{"formula": "VBiO4 (C2/c, Z = 4, 295 K, diffraction)", "source": "measured", "volume of the conventional unit cell [Å³]": 309.2}
{"formula": "Pr2Zr2O7 (pyrochlore, Fd-3m, Z = 8)", "source": "measured", "volume of the conventional unit cell [Å³]": 1222}
{"formula": "Fe3C (Pnma, 16 atoms per cell, 20 K, diffraction)", "source": "measured", "volume of the conventional unit cell [Å³]": 154.6}
{"formula": "SrP2H12CCl2O11 (Pna21, Z = 4, 120 K, diffraction)", "source": "measured", "volume of the conventional unit cell [Å³]": 1362}
{"formula": "ZrP (β, hexagonal TiP type, P63/mmc, 8 atoms per cell, X-ray powder diffraction)", "source": "measured", "volume of the conventional unit cell [Å³]": 146.6}
{"formula": "Ta5N6 (hexagonal, P63/mcm, 22 atoms per cell, X-ray and neutron diffraction)", "source": "measured", "volume of the conventional unit cell [Å³]": 236.8}
{"formula": "BaAu3Si (P4/nmm, 10 atoms per cell, single crystal, single-crystal X-ray diffraction)", "source": "measured", "volume of the conventional unit cell [Å³]": 223.3}
{"formula": "C8H7NO5 (P-1, Z = 2, 298 K, diffraction)", "source": "measured", "volume of the conventional unit cell [Å³]": 430.5}
{"formula": "LaNi2 (Fd-3m, Z = 8, diffraction)", "source": "measured", "volume of the conventional unit cell [Å³]": 383}
{"formula": "CrCuO2 (R-3m, hexagonal axes, Z = 3, diffraction)", "source": "measured", "volume of the conventional unit cell [Å³]": 130.9}
{"formula": "C5H5NOS2 (Pbca, 112 atoms per cell, 298 K, diffraction)", "source": "measured", "volume of the conventional unit cell [Å³]": 1352}
{"formula": "Mn2O3 (D5_3 (bixbyite type), Ia-3, Z = 16, diffraction)", "source": "measured", "volume of the conventional unit cell [Å³]": 841.2}
{"formula": "Gd2TeO6 (P212121, Z = 4, diffraction)", "source": "measured", "volume of the conventional unit cell [Å³]": 490}
{"formula": "PtO2 (P42/mnm, 6 atoms per cell, powder)", "source": "measured", "volume of the conventional unit cell [Å³]": 62.96}
{"formula": "La2O3 (P-3m1, P-3m1, Z = 1, 298 K)", "source": "measured", "volume of the conventional unit cell [Å³]": 82.41}
{"formula": "Sb (R-3m, hexagonal axes, 6 atoms per cell, 4 K, diffraction)", "source": "measured", "volume of the conventional unit cell [Å³]": 179.8}
{"formula": "MgAl2Cu (Cmcm, 16 atoms per cell, diffraction)", "source": "measured", "volume of the conventional unit cell [Å³]": 264.8}
{"formula": "Bi (R-3m, hexagonal axes, 6 atoms per cell, powder XRD)", "source": "measured", "volume of the conventional unit cell [Å³]": 212.2}
{"formula": "SrWO4 (H0_4 type, I41/a, 24 atoms per cell)", "source": "measured", "volume of the conventional unit cell [Å³]": 348.9}
{"formula": "NiIn (β, CsCl type (B2), Pm-3m, Z = 1, 50 at.% In)", "source": "measured", "volume of the conventional unit cell [Å³]": 29.5}
{"formula": "LaP (NaCl type, Fm-3m, Z = 4)", "source": "measured", "volume of the conventional unit cell [Å³]": 217.4}
{"formula": "Li2CuO2 (Immm, 10 atoms per cell, diffraction)", "source": "measured", "volume of the conventional unit cell [Å³]": 98.45}
{"formula": "RbGdS2 (R-3m, hexagonal axes, 12 atoms per cell, 293 K, diffraction)", "source": "measured", "volume of the conventional unit cell [Å³]": 335}
{"formula": "Ca5Ni15B4 (P63/mmc, Z = 2, diffraction)", "source": "measured", "volume of the conventional unit cell [Å³]": 633.2}
{"formula": "ZnHgC4Se4N4 (I-4, Z = 2, 293 K, diffraction)", "source": "measured", "volume of the conventional unit cell [Å³]": 596.9}
{"formula": "Cs2AgFeCl6 (cubic double perovskite, Fm-3m, 40 atoms per cell)", "source": "measured", "volume of the conventional unit cell [Å³]": 1062}
{"formula": "Pu5Si3 (I4/mcm, 32 atoms per cell, X-ray diffraction)", "source": "measured", "volume of the conventional unit cell [Å³]": 708.4}
{"formula": "Cu3SbS4 (famatinite, I-42m, Z = 2, 299 K, X-ray diffraction)", "source": "measured", "volume of the conventional unit cell [Å³]": 312.2}
{"formula": "AlSeBr7 (Pc, Z = 2, diffraction)", "source": "measured", "volume of the conventional unit cell [Å³]": 623.7}
{"formula": "BaSm2CuO5 (Pnma, 36 atoms per cell, diffraction)", "source": "measured", "volume of the conventional unit cell [Å³]": 519}
{"formula": "Ni2Ag3O4 (P63/mmc, Z = 2, diffraction)", "source": "measured", "volume of the conventional unit cell [Å³]": 210.9}
{"formula": "BiI3O9 (P21/c, 52 atoms per cell, diffraction)", "source": "measured", "volume of the conventional unit cell [Å³]": 799.3}